Simulation summary

VMgAgSO3 (P1) | MACE-MPA-0 (machine-learned potential) | bulk elastic modulus: 29 GPa
Cu5ScY4 (P4/mmm) | r²SCAN | bulk elastic modulus: 78 GPa
gray As (R-3m) | r2SCAN+rVV10 | bulk elastic modulus: 43 GPa; vs experimental value: bulk modulus = 41.2 GPa (single crystal, single-crystal X-ray diffraction in helium at room temperature)
ZnCaPF (P4/nmm) | r²SCAN | bulk elastic modulus: 71 GPa
Ti2ScCN2 (Immm) | r²SCAN | bulk elastic modulus: 255 GPa
Tl2TeS3 (Pnma) | r2SCAN+rVV10 | bulk elastic modulus: 24 GPa
AuRuBa2N (P4/mmm) | r2SCAN+rVV10 | bulk elastic modulus: 70 GPa
VMo3 (Fm-3m) | r²SCAN | bulk elastic modulus: 258 GPa
In9ZrHf2 (Fmmm) | PET-OMat-S (machine-learned potential) | bulk elastic modulus: 66 GPa
IrTiGe (Ima2) | PBEsol | bulk elastic modulus: 210 GPa
Ir2RhNb (P4/mmm) | SevenNet-l3i5 (machine-learned potential) | bulk elastic modulus: 288 GPa
Ga2BaO4 (C2) | r²SCAN | bulk elastic modulus: 56 GPa
Sn6Co6Ti (P6/mmm) | SevenNet-0 (machine-learned potential) | bulk elastic modulus: 141 GPa
CaPdAuGa (R3m) | PET-OMAD-S (machine-learned potential) | bulk elastic modulus: 57 GPa
CdAg2SiSe2S2 (C2) | r²SCAN | bulk elastic modulus: 56 GPa
ZnCaBa (Cmcm) | r2SCAN+rVV10 | bulk elastic modulus: 17 GPa
La2SrO4 (Fd-3m) | r²SCAN | bulk elastic modulus: 94 GPa
ZrHPO4F2 (P-1) | r2SCAN+rVV10 | bulk elastic modulus: 37 GPa
MgY2LaN (P4/mmm) | r²SCAN | bulk elastic modulus: 68 GPa
K2SO4 (Pnma) | r²SCAN | bulk elastic modulus: 34 GPa
TiNaKRbOF5 (Imm2) | PBEsol | bulk elastic modulus: 44 GPa
Eu3Fe5O12 (Ia-3d) | revPBE | bulk elastic modulus: 120 GPa; vs experimental value: bulk modulus = 155 GPa (garnet, single crystal, 298 K, from single-crystal stiffnesses)
YMgPt4Si2 (Amm2) | r²SCAN | bulk elastic modulus: 159 GPa
TiHfAs2 (P-6m2) | r²SCAN | bulk elastic modulus: 130 GPa